DFT results

With r2SCAN, we obtain for Cu5Au (space group P4/mmm) an absorption cross section per unit volume of a small sphere in water from 400 to 700 nm of 27 μm²/μm³ and an absorption cross section per unit volume of a small sphere in water from 700 to 1350 nm of 1.7 μm²/μm³.
Calculations on strontium yttrate (space group Cmcm, no. 63) with GW (G₀W₀@r²SCAN) yield a theoretical minimum vertical gap between the valence and conduction bands of 5.52 eV, a quasiparticle weight at the valence band maximum of 0.77, a QP weight at the CBM of 0.84, a theoretical E_gap with SO coupling of 5.44 eV and a theoretical spin-orbit-corrected direct band-gap energy of 5.52 eV. In the lab, SrY2O4 (Pnma) shows a band gap of 6.1 eV (vacuum-ultraviolet reflectance).
With r²SCAN+rVV10, we obtain for half-Heusler ScPtSb (space group F-43m, no. 216) a net magnetic moment μ of 0.0 μ_B/atom.
Calculations on RbTlGe2F6 (space group C2/c, no. 15) with r2SCAN yield an E_hull of 99 meV/atom, a cohesive energy of 3.95 eV per atom, a ρ_calc of 4.46 g cm⁻³ and a formation energy with SOC of -2.341 eV per atom.
Calculations on Hf3SeS5 (space group R3) with rVV10 yield a lowest zone-center optical phonon frequency (negative if imaginary) of 51.21 cm-1.
With r2SCAN, we obtain for ScTi2W (space group P4/mmm, no. 123) an absorptive part ε2 of the interband dielectric function averaged from 800 to 2500 nm of 32.
Calculations on amorphous Sb22As18Se60 with r²SCAN+rVV10 (remark: a learned potential made the glass; this method failed its lab check; its conductivities tend to be low) yield a vibrational thermal conductivity at 100 K in the Allen–Feldman model of 0.144 W/m-K, a vibrational thermal conductivity at 150 K in the Allen–Feldman model of 0.153 W/m-K, a vibrational thermal conductivity at 200 K in the Allen–Feldman model of 0.156 W/m-K, a vibrational thermal conductivity at 250 K in the Allen–Feldman model of 0.158 W/m-K, a vibrational thermal conductivity at 400 K in the Allen–Feldman model of 0.160 W/m-K and a vibrational thermal conductivity at 500 K in the Allen–Feldman model of 0.160 W/m-K.
Calculations on BaMg2Ag (space group Cmcm, no. 63) with r2SCAN yield a distance between the nearest magnesium and silver atoms of 2.92 angstrom and a distance between the nearest barium and silver atoms of 3.29 angstrom.
Calculations on aluminium nitride (shear strain of +2.25% between the [0001] and [11-20] directions) with PBEsol yield a theoretical minimum direct energy gap of 4.086 eV. In experiments on unstrained AlN (P63mc), the band gap is 6.0 eV (direct).
With r²SCAN+rVV10, we obtain for Ac3As2Se (space group Immm, no. 71) an avg. Bader charge (Ac) of 1.79 e, an avg. Bader charge (As) of -1.92 e and an avg. Bader charge (Se) of -1.51 e.
With r²SCAN + SOC, we obtain for p-type transport in hexagonal yttrium oxide sulfide a S at carrier concentration 1e+18 cm⁻³ and T = 600 K of 694 μV K⁻¹, a S at carrier concentration 1e+19 cm⁻³ and T = 600 K of 496 μV K⁻¹, a S at carrier concentration 1e+20 cm⁻³ and T = 600 K of 300 μV K⁻¹ and a S at carrier concentration 1e+21 cm⁻³ and T = 600 K of 118 μV K⁻¹.
Calculations on S substituting for O (3-fold site) in NaRuBi2O6 (space group R3) (1 in 18) with PBEsol yield a density of electronic states g(E) within roughly 0.4 eV on either side of the Fermi level of 0.487 states/eV per atom.